Simulation summary

We ran PBEsol+DMFT at 600 K with a fixed double counting, paramagnetic on Cr23C6-type Fe$_{23}$B$_6$ (double counting: fixed, kelvin: 600) and found that its E$_g$ (DMFT, paramagnetic) is 0.0 eV, its long-lived local magnetic moment (DMFT) is 2.2 Bohr magnetons and its instantaneous local moment from dynamical mean-field theory is 2.58 Bohr magnetons.
We ran PBEsol+DMFT at 600 K, paramagnetic on Rb$_2$FeO$_3$ (space group Cmcm) (double counting: following, kelvin: 600) and found that its E$_g$ (DMFT, paramagnetic) is 0.4 eV, its maximum persistent local magnetic moment along one axis in the paramagnetic state (DMFT) is 3.7 Bohr magnetons and its maximum DMFT instantaneous local moment √⟨m_z²⟩ is 3.86 Bohr magnetons.
We ran PBEsol+DMFT at 600 K with a fixed double counting, paramagnetic on L12 NiPd$_3$ (double counting: fixed, kelvin: 600) and found that its E$_g$ (DMFT, paramagnetic) is 0.0 eV, its maximum persistent local magnetic moment along one axis in the paramagnetic state (DMFT) is 0.7 Bohr magnetons and its maximum DMFT instantaneous local moment √⟨m_z²⟩ is 1.07 Bohr magnetons.
When Li5NiN2 (space group P6/mmm) (double counting: following, kelvin: 600) is calculated with PBEsol+DMFT at 600 K, paramagnetic, the E$_g$ (DMFT, paramagnetic) is 1.0 eV, the maximum persistent local magnetic moment along one axis in the paramagnetic state (DMFT) is 0.9 Bohr magnetons and the maximum DMFT instantaneous local moment √⟨m_z²⟩ is 1.11 Bohr magnetons.
When LaCo$_2$AsN (space group Cmcm) (double counting: fixed, kelvin: 600) is calculated with PBEsol+DMFT at 600 K with a fixed double counting, paramagnetic, the E$_g$ (DMFT, paramagnetic) is 0.0 eV, the DMFT mass enhancement is 1.7, the electronic specific heat coefficient γ per formula unit from dynamical mean-field theory is 30.5 mJ/(mol K²), the maximum persistent local magnetic moment along one axis in the paramagnetic state (DMFT) is 0.5 Bohr magnetons and the maximum DMFT instantaneous local moment √⟨m_z²⟩ is 1.55 Bohr magnetons. When LaCo2AsN (Cmcm) is measured, the band gap is 0 eV (metallic, no gap).
We ran PBEsol+DMFT at 600 K with a fixed double counting, paramagnetic on L12 TiCo3 (space group Pm-3m) (double counting: fixed, kelvin: 600) and found that its E$_g$ (DMFT, paramagnetic) is 0.0 eV, its DMFT mass enhancement is 1.6, its electronic specific heat coefficient γ per formula unit from dynamical mean-field theory is 23.1 mJ/(mol K²), its maximum persistent local magnetic moment along one axis in the paramagnetic state (DMFT) is 0.3 Bohr magnetons and its maximum DMFT instantaneous local moment √⟨m_z²⟩ is 1.48 Bohr magnetons.
When NaPbFe$_2$O$_6$ (space group Fm$\bar{3}$m) (double counting: following, kelvin: 600) is calculated with PBEsol+DMFT at 600 K, paramagnetic, the E$_g$ (DMFT, paramagnetic) is 0.0 eV, the maximum persistent local magnetic moment along one axis in the paramagnetic state (DMFT) is 3.3 Bohr magnetons and the maximum DMFT instantaneous local moment √⟨m_z²⟩ is 3.51 Bohr magnetons.
When NiMnSe$_2$ (space group Pmma) (double counting: following, kelvin: 600) is calculated with PBEsol+DMFT at 600 K, paramagnetic, the E$_g$ (DMFT, paramagnetic) is 0.0 eV, the maximum persistent local magnetic moment along one axis in the paramagnetic state (DMFT) is 4.5 Bohr magnetons and the maximum DMFT instantaneous local moment √⟨m_z²⟩ is 4.58 Bohr magnetons.
When Fe$_3$PdB (space group Pm$\bar{3}$m) (double counting: fixed, kelvin: 600) is calculated with PBEsol+DMFT at 600 K with a fixed double counting, paramagnetic, the E$_g$ (DMFT, paramagnetic) is 0.0 eV, the DMFT mass enhancement is 4.1, the electronic specific heat coefficient γ per formula unit from dynamical mean-field theory is 124.2 mJ/(mol K²), the maximum persistent local magnetic moment along one axis in the paramagnetic state (DMFT) is 1.9 Bohr magnetons and the maximum DMFT instantaneous local moment √⟨m_z²⟩ is 2.41 Bohr magnetons.
When nickeline (nickel arsenide) (space group P6$_3$/mmc) (double counting: fixed, kelvin: 600) is calculated with PBEsol+DMFT at 600 K with a fixed double counting, paramagnetic, the E$_g$ (DMFT, paramagnetic) is 0.0 eV, the DMFT mass enhancement is 1.2, the electronic specific heat coefficient γ per formula unit from dynamical mean-field theory is 2.7 mJ/(mol K²), the maximum persistent local magnetic moment along one axis in the paramagnetic state (DMFT) is 0.0 Bohr magnetons and the maximum DMFT instantaneous local moment √⟨m_z²⟩ is 1.02 Bohr magnetons. Experiment gives NiAs (niccolite, P63/mmc) a band gap of 0 eV (metallic, no gap).
When Ti$_4$Sb$_2$N (space group I4/mmm) (double counting: fixed, kelvin: 600) is calculated with PBEsol+DMFT at 600 K with a fixed double counting, paramagnetic, the E$_g$ (DMFT, paramagnetic) is 0.0 eV, the DMFT mass enhancement is 1.5, the electronic specific heat coefficient γ per formula unit from dynamical mean-field theory is 33.9 mJ/(mol K²), the maximum persistent local magnetic moment along one axis in the paramagnetic state (DMFT) is 0.5 Bohr magnetons and the maximum DMFT instantaneous local moment √⟨m_z²⟩ is 1.70 Bohr magnetons.
When Nb$_2$Mo$_2$Fe$_3$ (space group P6/mmm) (double counting: fixed, kelvin: 600) is calculated with PBEsol+DMFT at 600 K with a fixed double counting, paramagnetic, the E$_g$ (DMFT, paramagnetic) is 0.0 eV, the DMFT mass enhancement is 2.1, the electronic specific heat coefficient γ per formula unit from dynamical mean-field theory is 71.4 mJ/(mol K²), the maximum persistent local magnetic moment along one axis in the paramagnetic state (DMFT) is 0.9 Bohr magnetons and the maximum DMFT instantaneous local moment √⟨m_z²⟩ is 2.02 Bohr magnetons.
When Ti$_2$Ni$_2$Sn (space group P4$_2$/mnm) is calculated with PBEsol+DMFT at 600 K with a fixed double counting, paramagnetic, the E$_g$ (DMFT, paramagnetic) is 0.0 eV, the DMFT mass enhancement is 1.2, the electronic specific heat coefficient γ per formula unit from dynamical mean-field theory is 8.3 mJ/(mol K²), the maximum DMFT instantaneous local moment √⟨m_z²⟩ is 1.64 Bohr magnetons and the maximum persistent local magnetic moment along one axis in the paramagnetic state (DMFT) is 0.1 Bohr magnetons.
When iron tetrafluoride (space group P2$_1$/c) (double counting: following, kelvin: 600) is calculated with PBEsol+DMFT at 600 K, paramagnetic, the E$_g$ (DMFT, paramagnetic) is 1.2 eV, the maximum persistent local magnetic moment along one axis in the paramagnetic state (DMFT) is 3.9 Bohr magnetons and the maximum DMFT instantaneous local moment √⟨m_z²⟩ is 3.99 Bohr magnetons.
When NaRuO2 (space group Fd-3m) (double counting: following, kelvin: 600) is calculated with PBEsol+DMFT at 600 K, paramagnetic, the E$_g$ (DMFT, paramagnetic) is 0.0 eV, the DMFT mass enhancement is 2.8, the electronic specific heat coefficient γ per formula unit from dynamical mean-field theory is 84.1 mJ/(mol K²), the maximum persistent local magnetic moment along one axis in the paramagnetic state (DMFT) is 0.8 Bohr magnetons and the maximum DMFT instantaneous local moment √⟨m_z²⟩ is 1.38 Bohr magnetons.
We ran PBEsol+DMFT at 600 K with a fixed double counting, paramagnetic on CoTi$_2$S$_4$ (space group Fd$\bar{3}$m) (double counting: fixed, kelvin: 600) and found that its E$_g$ (DMFT, paramagnetic) is 0.0 eV, its DMFT mass enhancement is 4.5, its electronic specific heat coefficient γ per formula unit from dynamical mean-field theory is 124.3 mJ/(mol K²), its maximum persistent local magnetic moment along one axis in the paramagnetic state (DMFT) is 1.7 Bohr magnetons and its maximum DMFT instantaneous local moment √⟨m_z²⟩ is 1.96 Bohr magnetons.
We ran PBEsol+DMFT at 600 K, paramagnetic on Sr$_2$CuTiO$_5$ (space group P4mm) (double counting: following, kelvin: 600) and found that its E$_g$ (DMFT, paramagnetic) is 0.0 eV, its DMFT mass enhancement is 2.0, its electronic specific heat coefficient γ per formula unit from dynamical mean-field theory is 3.8 mJ/(mol K²), its maximum persistent local magnetic moment along one axis in the paramagnetic state (DMFT) is 0.2 Bohr magnetons and its maximum DMFT instantaneous local moment √⟨m_z²⟩ is 0.79 Bohr magnetons.
We ran PBEsol+DMFT at 600 K with a fixed double counting, paramagnetic on Ba$_2$FeO$_4$ (space group Cmce) (double counting: fixed, kelvin: 600) and found that its E$_g$ (DMFT, paramagnetic) is 0.0 eV, its maximum persistent local magnetic moment along one axis in the paramagnetic state (DMFT) is 3.4 Bohr magnetons and its maximum DMFT instantaneous local moment √⟨m_z²⟩ is 3.58 Bohr magnetons.
We ran PBEsol+DMFT at 1200 K, paramagnetic on cobalt aluminate spinel (double counting: following, kelvin: 1200) and found that its E$_g$ (DMFT, paramagnetic) is 5.7 eV, its maximum persistent local magnetic moment along one axis in the paramagnetic state (DMFT) is 2.9 Bohr magnetons and its maximum DMFT instantaneous local moment √⟨m_z²⟩ is 2.89 Bohr magnetons. When CoAl2O4 (Fd-3m) is measured, the band gap is 3.9 eV (powder, nanostructure, diffuse reflectance).
When CoPd$_2$Te$_2$ (space group Ibam) is calculated with PBEsol+DMFT at 600 K with a fixed double counting, paramagnetic, the E$_g$ (DMFT, paramagnetic) is 0.0 eV, the DMFT mass enhancement is 1.2, the electronic specific heat coefficient γ per formula unit from dynamical mean-field theory is 6.1 mJ/(mol K²), the maximum DMFT instantaneous local moment √⟨m_z²⟩ is 1.42 Bohr magnetons and the maximum persistent local magnetic moment along one axis in the paramagnetic state (DMFT) is 0.2 Bohr magnetons.
We ran PBEsol+DMFT at 600 K with a fixed double counting, paramagnetic on AgV$_3$S$_6$ (space group P31m) (double counting: fixed, kelvin: 600) and found that its E$_g$ (DMFT, paramagnetic) is 0.0 eV, its DMFT mass enhancement is 1.7, its electronic specific heat coefficient γ per formula unit from dynamical mean-field theory is 50.5 mJ/(mol K²), its maximum persistent local magnetic moment along one axis in the paramagnetic state (DMFT) is 0.6 Bohr magnetons and its maximum DMFT instantaneous local moment √⟨m_z²⟩ is 1.88 Bohr magnetons.
When lithium nickel oxide (space group P2$_1$/c) (double counting: following, kelvin: 600) is calculated with PBEsol+DMFT at 600 K, paramagnetic, the E$_g$ (DMFT, paramagnetic) is 0.4 eV, the maximum persistent local magnetic moment along one axis in the paramagnetic state (DMFT) is 1.0 Bohr magnetons and the maximum DMFT instantaneous local moment √⟨m_z²⟩ is 1.34 Bohr magnetons. Experiment gives LiNiO2 (R-3m) a band gap of 0.4 eV (powder).
We ran PBEsol+DMFT at 600 K with a fixed double counting, paramagnetic on ScFe2Ge2 (space group I4/mmm) (double counting: fixed, kelvin: 600) and found that its E$_g$ (DMFT, paramagnetic) is 0.0 eV, its DMFT mass enhancement is 3.5, its electronic specific heat coefficient γ per formula unit from dynamical mean-field theory is 86.7 mJ/(mol K²), its maximum persistent local magnetic moment along one axis in the paramagnetic state (DMFT) is 1.6 Bohr magnetons and its maximum DMFT instantaneous local moment √⟨m_z²⟩ is 2.24 Bohr magnetons.
We ran PBEsol+DMFT at 600 K, paramagnetic on CaAcV$_2$O$_6$ (space group Imm2) (double counting: following, kelvin: 600) and found that its E$_g$ (DMFT, paramagnetic) is 0.0 eV, its DMFT mass enhancement is 2.5, its electronic specific heat coefficient γ per formula unit from dynamical mean-field theory is 26.7 mJ/(mol K²), its maximum persistent local magnetic moment along one axis in the paramagnetic state (DMFT) is 1.0 Bohr magnetons and its maximum DMFT instantaneous local moment √⟨m_z²⟩ is 1.77 Bohr magnetons.
We ran PBEsol+DMFT at 600 K with a fixed double counting, paramagnetic on Fe2PtGa (space group F-43m) (double counting: fixed, kelvin: 600) and found that its E$_g$ (DMFT, paramagnetic) is 0.0 eV, its maximum persistent local magnetic moment along one axis in the paramagnetic state (DMFT) is 2.6 Bohr magnetons and its maximum DMFT instantaneous local moment √⟨m_z²⟩ is 2.81 Bohr magnetons.
When Cs$_2$CrSe$_2$ (space group Ibam) (u: 6.3, double counting: following, kelvin: 600) is calculated with PBEsol+DMFT at 600 K with U = 6.3 eV, paramagnetic, the E$_g$ (DMFT, paramagnetic) is 0.0 eV, the maximum persistent local magnetic moment along one axis in the paramagnetic state (DMFT) is 4.0 Bohr magnetons and the maximum DMFT instantaneous local moment √⟨m_z²⟩ is 4.12 Bohr magnetons.
When Li$_5$Ni$_3$O$_8$ (space group R$\bar{3}$m) (double counting: following, kelvin: 600) is calculated with PBEsol+DMFT at 600 K, paramagnetic, the E$_g$ (DMFT, paramagnetic) is 0.0 eV, the DMFT mass enhancement is 1.7, the electronic specific heat coefficient γ per formula unit from dynamical mean-field theory is 44.4 mJ/(mol K²), the maximum persistent local magnetic moment along one axis in the paramagnetic state (DMFT) is 0.4 Bohr magnetons and the maximum DMFT instantaneous local moment √⟨m_z²⟩ is 1.23 Bohr magnetons.
When BeMnCl$_4$ (space group I$\bar{4}$) (double counting: following, kelvin: 1200) is calculated with PBEsol+DMFT at 1200 K, paramagnetic, the E$_g$ (DMFT, paramagnetic) is 6.2 eV, the maximum persistent local magnetic moment along one axis in the paramagnetic state (DMFT) is 4.9 Bohr magnetons and the maximum DMFT instantaneous local moment √⟨m_z²⟩ is 4.88 Bohr magnetons.
We ran PBEsol+DMFT at 600 K with a fixed double counting, paramagnetic on LaNi$_2$BiAs (space group P4/nmm) and found that its E$_g$ (DMFT, paramagnetic) is 0.0 eV, its DMFT mass enhancement is 1.2, its electronic specific heat coefficient γ per formula unit from dynamical mean-field theory is 4.8 mJ/(mol K²), its maximum DMFT instantaneous local moment √⟨m_z²⟩ is 0.99 Bohr magnetons and its maximum persistent local magnetic moment along one axis in the paramagnetic state (DMFT) is 0.1 Bohr magnetons.
When chromium borate (space group R$\bar{3}$c) (j: 0.35, double counting: following, kelvin: 600) is calculated with PBEsol+DMFT at 600 K with J = 0.35 eV, paramagnetic, the E$_g$ (DMFT, paramagnetic) is 2.6 eV, the maximum persistent local magnetic moment along one axis in the paramagnetic state (DMFT) is 2.9 Bohr magnetons and the maximum DMFT instantaneous local moment √⟨m_z²⟩ is 3.02 Bohr magnetons.
When Cs3Ru2O8 (space group R-3m) (double counting: following, kelvin: 600) is calculated with PBEsol+DMFT at 600 K, paramagnetic, the E$_g$ (DMFT, paramagnetic) is 0.0 eV, the maximum persistent local magnetic moment along one axis in the paramagnetic state (DMFT) is 0.9 Bohr magnetons and the maximum DMFT instantaneous local moment √⟨m_z²⟩ is 1.82 Bohr magnetons.
We ran PBEsol+DMFT at 600 K with a fixed double counting, paramagnetic on LuFe$_4$Si$_2$ (space group P4$_2$/mnm) (double counting: fixed, kelvin: 600) and found that its E$_g$ (DMFT, paramagnetic) is 0.0 eV, its DMFT mass enhancement is 2.4, its electronic specific heat coefficient γ per formula unit from dynamical mean-field theory is 61.0 mJ/(mol K²), its maximum persistent local magnetic moment along one axis in the paramagnetic state (DMFT) is 1.0 Bohr magnetons and its maximum DMFT instantaneous local moment √⟨m_z²⟩ is 2.03 Bohr magnetons.